First-principles data

HfCr2 (space group Fd-3m)
functional: hybrid DFT (HSE06)
calculated band gap: 0.00 eV

Ta10Nb3 (space group P-1)
functional: r²SCAN+SOC
calculated band gap: 0.00 eV

Cs2NpPu2S6 (space group C2/m)
functional: hybrid DFT (HSE06)
calculated band gap: 1.93 eV

W2MoS5Se (space group Cm)
functional: HISS
calculated band gap: 1.57 eV

NiAuSn (space group I4/mmm), -1.5% uniaxial strain along [100]
functional: DFT (r2SCAN)
calculated band gap: 0.00 eV

YInSe2 (space group R-3m)
functional: DFT-PBEsol
calculated band gap: 0.38 eV

ferroelectric LiTaO3 (space group R3c)
functional: vdW-DF3-opt2
calculated band gap: 3.88 eV
expt.: band gap 4.5 eV (UV absorption edge)

Na2AgNpS4 (space group P2/m)
functional: hybrid DFT (HSE06)
calculated band gap: 0.07 eV

Li2MoS4 (space group Fd-3m)
functional: DFT-PBEsol
calculated band gap: 0.80 eV

Cr2MoVN4 (space group P-6m2), -0.75% biaxial strain in the (0001) plane
functional: r²SCAN+rVV10
calculated band gap: 0.00 eV

Sc3O4Cl (space group Cmcm)
functional: hybrid DFT (HSE06)
calculated band gap: 6.12 eV

LaSn2 (space group Cmcm)
functional: DFT (r2SCAN)
calculated band gap: 0.00 eV

Hg3IrO6 (space group C2/c)
functional: DFT (r2SCAN)
calculated band gap: 0.00 eV

NbIrCo (space group P63/mmc), at 8 GPa
functional: DFT (r2SCAN)
calculated band gap: 0.00 eV

K2NiF4-type Ca2SiO4 (space group I4/mmm)
functional: LAK
calculated band gap: 5.02 eV

Li2SiO3 (space group Cc)
functional: hybrid DFT (HSE06)
calculated band gap: 7.14 eV

La3YO6 (space group Ia-3)
functional: hybrid DFT (HSE06)
calculated band gap: 4.52 eV

(11-20)-oriented ordered Hf0.5Zr0.5N surface (space group P-6m2), 4.7 Å thick
functional: DFT (r2SCAN)
calculated band gap: 0.00 eV

LuOBr (space group R-3m), nanosheet, 1-layer
functional: optB88-vdW
calculated band gap: 3.72 eV

Ta2Al3Ti2 (space group R-3m)
functional: HISS
calculated band gap: 0.00 eV

MgHfN2 (space group R-3m)
functional: hybrid DFT (HSE06)
calculated band gap: 2.18 eV

In8ZrRu(BO3)10 (space group P1)
functional: hybrid DFT (HSE06)
calculated band gap: 1.96 eV

Cs2SnAs2S6 (space group P-3m1)
functional: hybrid DFT (HSE06)
calculated band gap: 1.21 eV

C7H3ClN2O2 (space group P-1)
functional: DFT (LDA)
calculated band gap: 2.57 eV

ordered W0.5Mo0.5Te2 (space group Cmm2)
functional: hybrid DFT (HSE06)
calculated band gap: 1.39 eV

CuSeO4 (space group P21/m)
functional: hybrid DFT (HSE06)
calculated band gap: 3.81 eV

SrLaRhO4 (space group I4mm)
functional: hybrid DFT (HSE06)
calculated band gap: 1.51 eV

Nb2O2F3 (space group C2/c)
functional: r²SCAN+rVV10
calculated band gap: 0.30 eV

AgNi2Te3 (space group P-3m1)
functional: hybrid DFT (HSE06)
calculated band gap: 0.00 eV

Hf4TiMo (space group Amm2), at 4 gigapascals
functional: DFT (LDA)
calculated band gap: 0.00 eV

CsRh3S5 (space group C2/m)
functional: hybrid DFT (HSE06)
calculated band gap: 1.07 eV

Fe2VTe3 (space group P21/m)
functional: hybrid DFT (HSE06)
calculated band gap: 0.00 eV